Q: What does DFT-r2SCAN give for Hf2UMgN4 (I4/mmm)?
A: The volume is 12 Å³/atom.

Measurements on BeCu (Pm-3m) find a volume of 9.82 Å³/atom (diffraction).
Q: What does DFT (LDA) give for BeCu (R-3m)?
A: The volume is 9 Å³/atom.